hübnerite (manganese tungstate) was studied in DFT (PBE), where its isotropic shear modulus equals 48.3 GPa, its isotropic Young's modulus equals 128 GPa, its isotropic Poisson's ratio equals 0.322, its elastic constant C11 equals 181 GPa, its elastic constant C12 equals 74.5 GPa and its elastic constant C13 equals 92.6 GPa. Within HSEsol, calcium magnesium orthosilicate olivine is found to have an isotropic shear modulus of 60.7 GPa, an isotropic Young's modulus of 155 GPa, an isotropic Poisson's ratio of 0.274, an elastic constant C11 of 162 GPa, an elastic constant C12 of 81.4 GPa and an elastic constant C13 of 64.0 GPa. Experiment gives it a shear modulus of 55.2 GPa (monticellite (olivine), single crystal, 298 K, isotropic average). Within r2SCAN meta-GGA, lillianite Pb₃Bi₂S₆ is found to have an isotropic shear modulus of 18.7 GPa, an isotropic Young's modulus of 49.5 GPa, an isotropic Poisson's ratio of 0.326, an elastic constant C11 of 90.3 GPa, an elastic constant C12 of 34.1 GPa and an elastic constant C13 of 25.9 GPa. CsCl-type cesium bromide was studied in revPBE, where its isotropic shear modulus equals 3.95 GPa, its isotropic Young's modulus equals 10.3 GPa, its isotropic Poisson's ratio equals 0.303, its elastic constant C11 equals 22.3 GPa, its elastic constant C12 equals 1.9 GPa and its elastic constant C13 equals 1.9 GPa. Experimentally, it has a shear modulus of 8.85 GPa (CsCl structure, polycrystal, 298 K, Voigt-Reuss-Hill average of single-crystal constants, from single-crystal elastic constants), a Young's modulus of 23 GPa (cubic, 293 K, polycrystal average from single-crystal data), a Poisson's ratio of 0.266 (polycrystal, 293 K, Hill average computed from single-crystal elastic constants), a C11 of 31 GPa (single crystal, 293 K, ultrasonic) and a C12 of 8.4 GPa (single crystal, 293 K, ultrasonic). Within AM05, chalcopyrite zinc germanium arsenide is found to have an isotropic shear modulus of 40.7 GPa, an isotropic Young's modulus of 101 GPa, an isotropic Poisson's ratio of 0.244, an elastic constant C11 of 104 GPa, an elastic constant C12 of 47.1 GPa and an elastic constant C13 of 47.7 GPa. cesium silver bismuth chloride double perovskite (Fm-3m) was studied in HSEsol, where its isotropic shear modulus equals 10.1 GPa, its isotropic Young's modulus equals 27.1 GPa, its isotropic Poisson's ratio equals 0.343, its elastic constant C11 equals 47.2 GPa, its elastic constant C12 equals 19.7 GPa and its elastic constant C13 equals 19.7 GPa. In experiments on it, the C11 is 42.8 GPa (single crystal, 293 K, Brillouin light scattering) and the C12 is 21.2 GPa (single crystal, 293 K, Brillouin light scattering). Within vdW-DF-cx, defect stannite HgIn₂Te₄ is found to have an isotropic shear modulus of 14.4 GPa, an isotropic Young's modulus of 37.2 GPa, an isotropic Poisson's ratio of 0.288, an elastic constant C11 of 41.8 GPa, an elastic constant C12 of 26.8 GPa and an elastic constant C13 of 22.0 GPa. In experiments on HgIn2Te4 (I-42m), the C11 is 43.1 GPa (defect stannite, single crystal, ultrasonic pulse superposition), the C12 is 25.4 GPa (defect stannite, single crystal, ultrasonic pulse superposition) and the C13 is 21.8 GPa (defect stannite, single crystal, 77 K, ultrasonic). Within vdW-DF3-opt2, chalcopyrite copper gallium telluride (I-42d) is found to have an isotropic shear modulus of 24.2 GPa, an isotropic Young's modulus of 62.6 GPa, an isotropic Poisson's ratio of 0.296, an elastic constant C11 of 71.7 GPa, an elastic constant C12 of 41.1 GPa and an elastic constant C13 of 40.6 GPa. In the lab, it shows a Young's modulus of 60.4 GPa (chalcopyrite, ultrasound). Ca4Al6WO16 (I-43m) was studied in HSE06+D3 (remark: D3 may have made this false), where its isotropic shear modulus equals 36.6 GPa, its isotropic Young's modulus equals 96.9 GPa, its isotropic Poisson's ratio equals 0.323, its elastic constant C11 equals 117 GPa, its elastic constant C12 equals 78.8 GPa and its elastic constant C13 equals 78.8 GPa. RbCaF3 (Pm-3m) was studied in B3LYP, where its isotropic shear modulus equals 27.4 GPa, its isotropic Young's modulus equals 69.4 GPa, its isotropic Poisson's ratio equals 0.266, its elastic constant C11 equals 105 GPa, its elastic constant C12 equals 21.5 GPa and its elastic constant C13 equals 21.5 GPa. As measured, it has a shear modulus of 27.28 GPa (perovskite, 298 K, Hill average of measured single-crystal constants, ultrasonic pulse) and a Poisson's ratio of 0.27 (perovskite, 298 K, Hill average of measured single-crystal constants, ultrasonic pulse). CaGeO3 perovskite (Pnma) was studied in optB88-vdW, where its isotropic shear modulus equals 103 GPa, its isotropic Young's modulus equals 257 GPa, its isotropic Poisson's ratio equals 0.252, its elastic constant C11 equals 292 GPa, its elastic constant C12 equals 108 GPa and its elastic constant C13 equals 103 GPa. When it is measured, the shear modulus is 109.5 GPa (ultrasonic interferometry with synchrotron X-rays). indium (I4/mmm) was studied in optB86b-vdW, where its isotropic shear modulus equals 7.80 GPa, its isotropic Young's modulus equals 22.0 GPa, its isotropic Poisson's ratio equals 0.408, its elastic constant C11 equals 66.4 GPa, its elastic constant C12 equals 22.8 GPa and its elastic constant C13 equals 33.6 GPa. Measurements on In (I4/mmm) find a shear modulus of 3.68 GPa (A6), a Young's modulus of 10.8 GPa (face-centred tetragonal), a Poisson's ratio of 0.4498 (293 K), a C11 of 45.35 GPa (tetragonal, single crystal, 300 K, adiabatic), a C12 of 40 GPa (single crystal) and a C13 of 41 GPa (tetragonal, In type). FeGe(OH)₆ (P1) was studied in HSE06+D3 (remark: D3 may have made this false), where its isotropic shear modulus equals 55.5 GPa, its isotropic Young's modulus equals 138 GPa and its isotropic Poisson's ratio equals 0.242. Within r2SCAN meta-GGA, chalcopyrite ZnSnP2 (I-42d) is found to have an isotropic shear modulus of 43.7 GPa, an isotropic Young's modulus of 109 GPa, an isotropic Poisson's ratio of 0.252, an elastic constant C11 of 112 GPa, an elastic constant C12 of 54.0 GPa and an elastic constant C13 of 54.1 GPa. Within r²SCANh, Th3P4-type La₃S₄ is found to have an isotropic shear modulus of 22.1 GPa, an isotropic Young's modulus of 60.9 GPa, an isotropic Poisson's ratio of 0.379, an elastic constant C11 of 106 GPa, an elastic constant C12 of 72.5 GPa and an elastic constant C13 of 72.5 GPa. zircon-type erbium orthovanadate was studied in RPBE, where its isotropic shear modulus equals 48.6 GPa, its isotropic Young's modulus equals 129 GPa, its isotropic Poisson's ratio equals 0.321, its elastic constant C11 equals 210 GPa, its elastic constant C12 equals 41.6 GPa and its elastic constant C13 equals 79.4 GPa. In the lab, it shows a C11 of 256.6 GPa (Brillouin scattering), a C12 of 53 GPa (Brillouin scattering) and a C13 of 79 GPa (Brillouin scattering).